{"compound": "cubic GaAs", "system": "-3% biaxial strain parallel to (001)", "method": "GGA-PBEsol", "atomic volume [Å³ per atom]": 21.9, "experiment": "unstrained GaAs (F-43m): volume 22.59 Å³/atom (diffraction)"}
{"compound": "cubic AgNi2Sn", "space_group": "Fm-3m", "method": "GGA-PBEsol", "c44 [GPa]": 83.42, "Poisson's ratio (Voigt–Reuss–Hill average)": 0.397}
{"compound": "triclinic ZnS2O7", "space_group": "P-1", "method": "GGA-PBE", "ΔHf [eV atom⁻¹]": -1.29}
{"compound": "alpha-OsP4", "method": "r²SCAN", "computed lowest direct bandgap [eV]": 1.20, "experiment": "OsP4 (h, triclinic, P-1): band gap 0.6 eV (powder, 450 to 500 K, thermal gap, twice the resistivity activation energy, resistivity vs temperature)"}
{"compound": "orthorhombic PdIn3", "space_group": "Cmcm", "method": "r²SCAN", "ΔHf [eV atom⁻¹]": -0.34}
{"compound": "full-Heusler Co2TiGe", "method": "r²SCAN", "ρ [g/cm3]": 8.10, "formation energy with respect to competing phases [meV atom⁻¹]": -51, "crystal binding energy relative to isolated atoms [eV atom⁻¹]": 4.99, "electronic density of states at the Fermi level N(EF) [per eV per atom]": 0.20}
{"compound": "TlMoTe", "space_group": "P63/mmc", "method": "r2SCAN+rVV10", "ΔHf [eV atom⁻¹]": -0.19}
{"compound": "tetragonal CaPt2Al2", "space_group": "P4/nmm", "method": "r2SCAN, from the optical spectrum", "Drude plasma frequency [eV]": 4.10}